Simulation summary

Formula; Space group; Case; Theory; Mean linear thermal expansion coefficient at 300 K [10⁻⁶/K]; Mean Grüneisen parameter at 300 K; Heat capacity at constant pressure at 300 K [J/(mol K)]; Entropy at 298.15 K [J/(mol K)]; experimental value
zinc-blende ZnO; -; -; DFT (PBEsol); 3.361; 0.521; 40.24; 45.24; "ZnO (P63mc): Grüneisen parameter = 0.81, heat capacity = 40.42 J/(mol K) (298.15 K, evaluated compilation); ZnO (hexagonal, P63mc): linear thermal expansion coefficient = 4 10⁻⁶/K (single crystal, whisker); ZnO (zincite, P63mc): standard entropy = 43.64 J/(mol K) (298 K)"
rhombohedral ZrLu2B6; R-3m; -; PET-OMAD-S (machine-learned potential); 20.62; 3.766; 169.47; 153.63; -
cubic Hf4CN3; Pm-3m; -; PET-OMAD-S (machine-learned potential); 6.150; 1.729; 156.24; 170.48; -
3C-SiC; F-43m; at 4 GPa; PET-OMAD-S (machine-learned potential); 2.115; 0.659; 26.96; 17.092; "SiC (3C, F-43m) at ambient pressure: linear thermal expansion coefficient = 4.2 10⁻⁶/K; SiC (F-43m) at ambient pressure: standard entropy = 17 J/(mol K) (298.15 K, evaluated compilation); SiC (beta, F-43m) at ambient pressure: heat capacity = 28 J/(mol K) (298 K, CVD material); SiC (phase not stated) at ambient pressure: Grüneisen parameter = 0.76 (300 K)"
rock-salt NaCl; -; under an applied pressure of 4 GPa; PET-OMAD-S (machine-learned potential); 23.07; 1.513; 48.34; 63.66; "NaCl (Fm-3m) at ambient pressure: Grüneisen parameter = 1.61 (298 K, from expansion); NaCl (halite, Fm-3m) at ambient pressure: linear thermal expansion coefficient = 40 10⁻⁶/K (273 to 373 K), heat capacity = 49 J/(mol K) (single crystal, 293 K), standard entropy = 72.13 J/(mol K) (298 K)"
tetragonal hafnium germanate (HfGeO4); I41md; -; PET-OMAD-S (machine-learned potential); 5.204; 1.131; 113.28; 112.38; -
K2S; Fm-3m; -; DFT (PBEsol); 26.74; 1.331; 74.67; 118.26; heat capacity = 74.7 J/(mol K) (298 K)
cubic K4Br3Cl; Pm-3m; -; DFT (PBEsol); 40.97; 1.658; 207.84; 375.20; -